Calculated properties

[PBEsol] magnesium silicide (Mg2Si) (space group P4/nmm): frequency of the lowest Γ-point optical mode (negative values denote imaginary frequencies) = 122.3 cm⁻¹, mean linear expansion coefficient α at 300 K = 20.52 ppm/K, CTE perpendicular to c at 300 K = 25.12 ppm/K, CTE ∥ c at 300 K = 11.31 ppm/K, Gruneisen gamma at 300 K = 1.764, heat capacity at constant pressure (300 K) = 71.34 J/(mol K) [observed: Mg2Si (C1, Fm-3m): heat capacity = 67.84 J/(mol K) (298 K); Mg2Si (CaF2 type, Fm-3m): linear thermal expansion coefficient = 14.8 10⁻⁶/K; Mg2Si (Fm-3m): linear thermal expansion coefficient = 15.5 10⁻⁶/K, Grüneisen parameter = 1.17 (polycrystal, 295 K, macroscopic value from thermal expansion and calorimetry)]
[r²SCAN] Nb4Ir3Pt (space group P2/m): energy above the ground-state hull = 0.0 meV atom⁻¹, cohesive energy = 7.22 eV per atom, DOS at the Fermi level = 0.76 per eV per atom, bare Sommerfeld coefficient = 14.32 mJ/(mol K²), density = 14.91 g/cc, ΔE_f with SOC = -0.619 eV per atom
[PBEsol] Be4SO3 (space group Cm): average high-frequency dielectric constant = 4.022, mean linear expansion coefficient α at 300 K = 10.66 ppm/K, Gruneisen gamma at 300 K = 1.646, heat capacity at constant pressure (300 K) = 125.52 J/(mol K), entropy at 298.15 K = 84.80 J/(mol K), static refractive index n(0) averaged over directions = 2.006
[r²SCAN] Mn5Fe (space group Cmmm): energy above the ground-state hull = 35 meV atom⁻¹, cohesive energy = 3.43 eV per atom, DOS at the Fermi level = 0.50 per eV per atom, bare Sommerfeld coefficient = 7.14 mJ/(mol K²), density = 6.77 g/cc
[r²SCAN] NbMnGe (space group P4/nmm): energy above the ground-state hull = 57 meV atom⁻¹, cohesive energy = 4.89 eV per atom, DOS at the Fermi level = 0.48 per eV per atom, bare Sommerfeld coefficient = 3.39 mJ/(mol K²), density = 8.15 g/cc
[r²SCAN] Ag7ZnF12 (space group R-3): phonon entropy at 50 K = 124 J/(mol K), phonon entropy at 100 K = 290 J/(mol K), phonon entropy at 200 K = 546 J/(mol K), phonon entropy at 298 K = 724 J/(mol K), phonon entropy at 600 K = 1056 J/(mol K), phonon entropy at 1000 K = 1308 J/(mol K)
[PBEsol+DMFT] Co3NiAu2Cu2N2 (space group Fmmm): coefficient of the T-linear term in the electronic heat capacity = 172.7 mJ/(mol K²)
[r²SCAN] TaV3Mo8 (space group Cmmm): energy above the ground-state hull = 41 meV atom⁻¹, cohesive energy = 5.69 eV per atom, DOS at the Fermi level = 0.57 per eV per atom, bare Sommerfeld coefficient = 16.1 mJ/(mol K²), density = 10.03 g/cc, ΔE_f with SOC = -0.103 eV per atom
[PBEsol+DMFT] Sr2Ag2NiO2Se2 (space group I4/mmm), (100) surface, 5.9 Å film: coefficient of the T-linear term in the electronic heat capacity = 4.032 mJ/(mol K²)
[r²SCAN, quasi-harmonic to first order, at constant pressure, with the electrons' part, if any] t-zirconia (ZrO2): r2SCAN-calculated heat capacity Cp at 300 K = 57.9 J/(mol K) [observed: heat capacity = 51.6 J/(mol K) (tetragonal, ceramic, 298 K)]
[r²SCAN+rVV10] Zr–Sr–O glass (23.1 at.% Zr, 15.4 at.% Sr and 61.5 at.% O) (remark: a learned potential made the glass): vibrational entropy at 300 K = 2.66 k_B per atom, zero-point energy = 60.3 meV atom⁻¹
[r²SCAN] Hf2Ti3P2 (space group C2/m): energy above the ground-state hull = 67 meV atom⁻¹, cohesive energy = 5.78 eV per atom, DOS at the Fermi level = 0.65 per eV per atom, bare Sommerfeld coefficient = 10.78 mJ/(mol K²), density = 8.08 g/cc, ΔE_f with SOC = -0.991 eV per atom
[r²SCAN] WCrFe (space group Imma): energy above the ground-state hull = 231 meV atom⁻¹, cohesive energy = 5.14 eV per atom, DOS at the Fermi level = 0.86 per eV per atom, bare Sommerfeld coefficient = 6.06 mJ/(mol K²), density = 12.69 g/cc, ΔE_f with SOC = 0.237 eV per atom
[r²SCAN] Y2ZrZn (space group P4/mmm): energy above the ground-state hull = 88 meV atom⁻¹, cohesive energy = 3.97 eV per atom, DOS at the Fermi level = 0.70 per eV per atom, bare Sommerfeld coefficient = 6.64 mJ/(mol K²), density = 5.49 g/cc
[r²SCAN] HfZr5Ru6 (space group Immm): energy above the ground-state hull = 1 meV atom⁻¹, cohesive energy = 6.79 eV per atom, DOS at the Fermi level = 0.22 per eV per atom, bare Sommerfeld coefficient = 6.2 mJ/(mol K²), density = 9.96 g/cc, ΔE_f with SOC = -0.745 eV per atom
[r²SCAN] Mg3Ti3In2 (space group Pm): energy above the ground-state hull = 51 meV atom⁻¹, cohesive energy = 3.10 eV per atom, DOS at the Fermi level = 0.46 per eV per atom, bare Sommerfeld coefficient = 8.72 mJ/(mol K²), density = 4.69 g/cc
[r²SCAN, harmonic] barium zirconium borate (BaZr(BO3)2) (space group R-3): ratio of upper to lower edge energy of the lowest-energy phonon gap with the r2SCAN meta-GGA (taken as 1 if gapless) = 1.09, r2SCAN-calculated energy of zero-point motion = 92.2 meV atom⁻¹, S_vib(298 K, r2SCAN) = 192 J/(mol K)
[PBEsol+DMFT] Ti6CN2 (space group P42/mnm): coefficient of the T-linear term in the electronic heat capacity = 12.051 mJ/(mol K²)
[PBEsol+DMFT] Pt2CoNiGa2 (space group P-1): coefficient of the T-linear term in the electronic heat capacity = 34.464 mJ/(mol K²)
[r²SCAN] LaCo2AsN (space group Cmcm): energy above the ground-state hull = 19 meV atom⁻¹, cohesive energy = 4.95 eV per atom, DOS at the Fermi level = 0.53 per eV per atom, bare Sommerfeld coefficient = 6.30 mJ/(mol K²), density = 7.85 g/cc
[r²SCAN] Ca2LaRh2 (space group Immm): energy above the ground-state hull = 37 meV atom⁻¹, cohesive energy = 4.29 eV per atom, DOS at the Fermi level = 0.46 per eV per atom, bare Sommerfeld coefficient = 5.45 mJ/(mol K²), density = 5.69 g/cc
[r²SCAN] WNiIr2 (space group I4/mmm): energy above the ground-state hull = 48 meV atom⁻¹, cohesive energy = 6.97 eV per atom, DOS at the Fermi level = 0.84 per eV per atom, bare Sommerfeld coefficient = 7.88 mJ/(mol K²), density = 18.99 g/cc, ΔE_f with SOC = -0.251 eV per atom
[r²SCAN] BaAs2P (space group C2/m): frequency of the lowest Γ-point optical mode (negative values denote imaginary frequencies) = 55.16 cm⁻¹, mean linear expansion coefficient α at 300 K = 13.15 ppm/K, Gruneisen gamma at 300 K = 1.143, heat capacity at constant pressure (300 K) = 94.36 J/(mol K), entropy at 298.15 K = 147.24 J/(mol K)
[r²SCAN] ZnNi5Se8 (space group F-43m): energy above the ground-state hull = 46 meV atom⁻¹, cohesive energy = 3.60 eV per atom, DOS at the Fermi level = 0.46 per eV per atom, bare Sommerfeld coefficient = 15.1 mJ/(mol K²), density = 6.34 g/cc
[r²SCAN+rVV10] Sc3BiSb2 (space group Immm): energy above the ground-state hull = 6 meV atom⁻¹, cohesive energy = 4.50 eV per atom, DOS at the Fermi level = 0.15 per eV per atom, bare Sommerfeld coefficient = 2.10 mJ/(mol K²), density = 6.33 g/cc, ΔE_f with SOC = -1.034 eV per atom
[r²SCAN] YNi4As2 (space group R-3m): energy above the ground-state hull = 65 meV atom⁻¹, cohesive energy = 4.66 eV per atom, DOS at the Fermi level = 0.54 per eV per atom, bare Sommerfeld coefficient = 8.89 mJ/(mol K²), density = 7.89 g/cc
[PBEsol+DMFT] HfW2NbSi4 (space group Pmm2): coefficient of the T-linear term in the electronic heat capacity = 9.904 mJ/(mol K²)
[PBEsol+DMFT] orthorhombic Ti3Sn: coefficient of the T-linear term in the electronic heat capacity = 10.564 mJ/(mol K²)
[r²SCAN] Mn3Al5 (space group Cmmm): energy above the ground-state hull = 8 meV atom⁻¹, cohesive energy = 3.73 eV per atom, DOS at the Fermi level = 0.36 per eV per atom, bare Sommerfeld coefficient = 6.80 mJ/(mol K²), density = 4.40 g/cc
[PBEsol+DMFT] Pd4PtSe (space group C2/m): coefficient of the T-linear term in the electronic heat capacity = 11.286 mJ/(mol K²)
[r²SCAN] Zr3CSb (space group Cmcm): energy above the ground-state hull = 0.0 meV atom⁻¹, cohesive energy = 6.35 eV per atom, DOS at the Fermi level = 0.45 per eV per atom, bare Sommerfeld coefficient = 5.30 mJ/(mol K²), density = 7.20 g/cc, ΔE_f with SOC = -0.901 eV per atom
[r²SCAN+rVV10] La2IrTe (space group R3m): energy above the ground-state hull = 72 meV atom⁻¹, cohesive energy = 5.88 eV per atom, DOS at the Fermi level = 0.80 per eV per atom, bare Sommerfeld coefficient = 7.56 mJ/(mol K²), density = 8.22 g/cc, ΔE_f with SOC = -1.209 eV per atom